{"formula": "largely disordered Au3Ir on amorphous HfO2 with 4.5 O/nm² between them", "xc": "r2SCAN with HSE06 band edges", "remark": "a learned potential made the glass; doubtful", "φ_Bp [eV]": 1.605}
{"formula": "C32H26N2O4", "sg": "P-1", "xc": "r2SCAN+rVV10 shifted to the HSE06 gap", "theoretical blueshift of the absorption onset from the bandgap [eV]": 0.01, "direct absorption onset at α = 10 μm⁻¹ [eV]": 1.45, "ideal PCE at 0.5 μm absorber thickness (direct transitions only) [%]": 30.2}
{"formula": "HfMn3Li8", "sg": "P3m1", "case": "on the lattice of HfMn3Zn8", "xc": "DFT (PBEsol)", "electronic DOS in a window of about ±0.4 eV centered on the Fermi energy [states/eV per atom]": 0.954, "spin polarization around the Fermi energy [%]": -53.32, "highest spin magnetic moment among all atomic sites [Bohr magnetons]": 3.645}
{"formula": "AgC5O3NH4S", "sg": "C2", "case": "valence-band holes", "xc": "r2SCAN + spin-orbit coupling", "remark": "The holes are so heavy that they may hop rather than move in bands, which the calculation assumes", "Seebeck coefficient at room temperature and a carrier concentration of 1e+18 cm⁻³ [uV/K]": 717, "Seebeck coefficient at room temperature and a carrier concentration of 1e+19 cm⁻³ [uV/K]": 518, "Seebeck coefficient at room temperature and a carrier concentration of 1e+20 cm⁻³ [uV/K]": 320, "Seebeck coefficient at room temperature and a carrier concentration of 1e+21 cm⁻³ [uV/K]": 124}
{"formula": "NaLa2USe6", "sg": "R3", "xc": "r2SCAN+rVV10", "number of 5d electrons per lanthanum atom in filled states": 1.7, "number of 4f electrons per lanthanum atom in filled states": 0.2, "occupied La 4f band centre relative to the VBM [eV]": -1.09, "number of 6d electrons per uranium atom in filled states": 2.6, "number of 5f electrons per uranium atom in filled states": 2.8, "occupied U 5f band centre relative to the VBM [eV]": -0.59}
{"formula": "KAg2SbS4", "sg": "I-42m", "xc": "r2SCAN+rVV10", "number of 5p electrons per antimony atom in filled states": 2.5, "number of 3p electrons per sulfur atom in filled states": 4.8, "occupied S 3p band centre relative to the VBM [eV]": -3.29}
{"formula": "HfNb3N4", "sg": "I4/mmm", "xc": "MACE-MPA-0 (machine-learned potential)", "cell volume per atom [A^3/atom]": 11.2}
{"formula": "BaCaGa4O8", "sg": "Imm2", "case": "vacant oxygen site, Wyck. 4d, x/a = 0, y/b = 0.33, z/c = 0.08", "xc": "HSE06 hybrid DFT", "remark": "further charges may be stable", "(2+/0) defect level above the top of the valence band [eV]": 2.73, "(2+/0) defect level below the bottom of the conduction band [eV]": 2.20}
{"formula": "half-Heusler LiMgP", "xc": "HSE06 hybrid DFT", "theoretical lowest direct bandgap [eV]": 3.29, "theoretical electronic band gap E_g with SOC included [eV]": 2.15, "observed": "optical gap 2.43 eV (taken as a direct gap, at an unstated temperature)"}
{"formula": "La4SnSbO", "sg": "Cmcm", "xc": "r2SCAN+rVV10", "cell volume per atom [A^3/atom]": 29.2}
{"formula": "CuAu-I-type Ga2SbAs", "case": "electron carriers", "xc": "HSE06 + spin-orbit coupling", "Seebeck coefficient at room temperature and a carrier concentration of 1e+18 cm⁻³ [uV/K]": -178, "Seebeck coefficient at room temperature and a carrier concentration of 1e+19 cm⁻³ [uV/K]": -112, "Seebeck coefficient at room temperature and a carrier concentration of 1e+20 cm⁻³ [uV/K]": -43}
{"formula": "a-Si42.86N57.14 (at.%)", "case": "selenium dopant on a nitrogen site, site-to-site average", "xc": "HSE06 hybrid DFT", "remark": "this method failed its lab check in oxides; a learned potential made the glass", "(+/-) defect level above the top of the valence band [eV]": 2.40, "(+/-) defect level below the bottom of the conduction band [eV]": 1.81}
{"formula": "CsMnIn2Cl5", "sg": "I4/mcm", "xc": "r2SCAN+U+rVV10", "cell volume per atom [A^3/atom]": 29.2}
{"formula": "Ca2Pd4GeP3", "sg": "P-4m2", "xc": "r2SCAN meta-GGA", "resistivity × MFP, worst axis [×10⁻¹⁶ Ω m²]": 17.1}
{"formula": "PtCdIn", "sg": "P4/nmm", "xc": "HSE06 hybrid DFT", "cell volume per atom [A^3/atom]": 22.0}
{"formula": "K2AgS8O26", "sg": "P-1", "xc": "r2SCAN meta-GGA", "opposite-spin valence band edge below the VBM [eV]": 0.64, "energy of the other spin channel's band edge above the conduction band minimum [eV]": 4.15}
{"formula": "LaAuGa6", "sg": "P4/mmm", "xc": "vdW-DF3-opt2", "electronic DOS in a window of about ±0.2 eV centered on the Fermi energy [states/eV per atom]": 0.291}
{"formula": "ZrAgAl", "sg": "P-6m2", "case": "+0.75% uniaxial strain along [0001]", "xc": "DFT (PBEsol)", "softest optical mode frequency at q = 0 (negative if unstable) [cm⁻¹]": 107.2}
{"formula": "Ca3ScMg4", "sg": "P4/mmm", "xc": "r2SCAN meta-GGA", "V_zz(Sc) [×10²¹ V/m²]": 1.80, "asymmetry parameter η of the Sc EFG tensor": 0.00, "absolute value of eQV_zz/h at the scandium nucleus [MHz]": 9.55, "highest nuclear quadrupole resonance frequency of scandium [MHz]": 2.05}
{"formula": "Cs7(CN)Br6", "sg": "Cm", "xc": "r2SCAN meta-GGA", "E_form [eV/atom]": -1.70}
{"formula": "CdMgSSe", "sg": "P3m1", "xc": "DFT (PBEsol)", "theoretical bandgap energy [eV]": 1.23}
{"formula": "Sn3TeS8", "sg": "R-3m", "xc": "r2SCAN + spin-orbit coupling", "remark": "The undoped crystal's own electrons and holes change the coefficient by 10 μV/K or more up to 10¹⁹ per cm³ at 600 K and up to 10¹⁹ at 900 K, and the second set's often at heavier doping and lower temperature too. Those values, of which some even have their sign reversed, hang on the gap, and on giving electrons and holes the same relaxation time. r2SCAN usually makes a gap too narrow. HSE06 gives these bands a gap of 0.96 eV", "undoped conductivity σ divided by scattering time τ at room temperature [×10¹⁸ per Ω m s]": 9.9e-05, "undoped conductivity σ divided by scattering time τ at 600 K [×10¹⁸ per Ω m s]": 0.056, "undoped conductivity σ divided by scattering time τ at 900 K [×10¹⁸ per Ω m s]": 0.56}
{"formula": "orthorhombic palladium disulfide", "sg": "Pbca", "case": "temp. 600 K", "xc": "r2SCAN+rVV10", "κ_lat [W/m·K]": 10, "isotopically pure lattice thermal conductivity [W/m·K]": 10, "lattice thermal conductivity at a grain size of 100 nm [W/m·K]": 6.5, "phononic thermal diffusivity [mm²/s]": 4.8, "C_V/V [MJ/(m³ K)]": 2.10, "heat-capacity-weighted anharmonic phonon linewidth as a percentage of frequency": 1.6}
{"formula": "strontium pyrotantalate", "sg": "C2/m", "xc": "r2SCAN meta-GGA", "mean distance d_avg of the 4 nearest atoms from the Ta site [Å]": 1.886}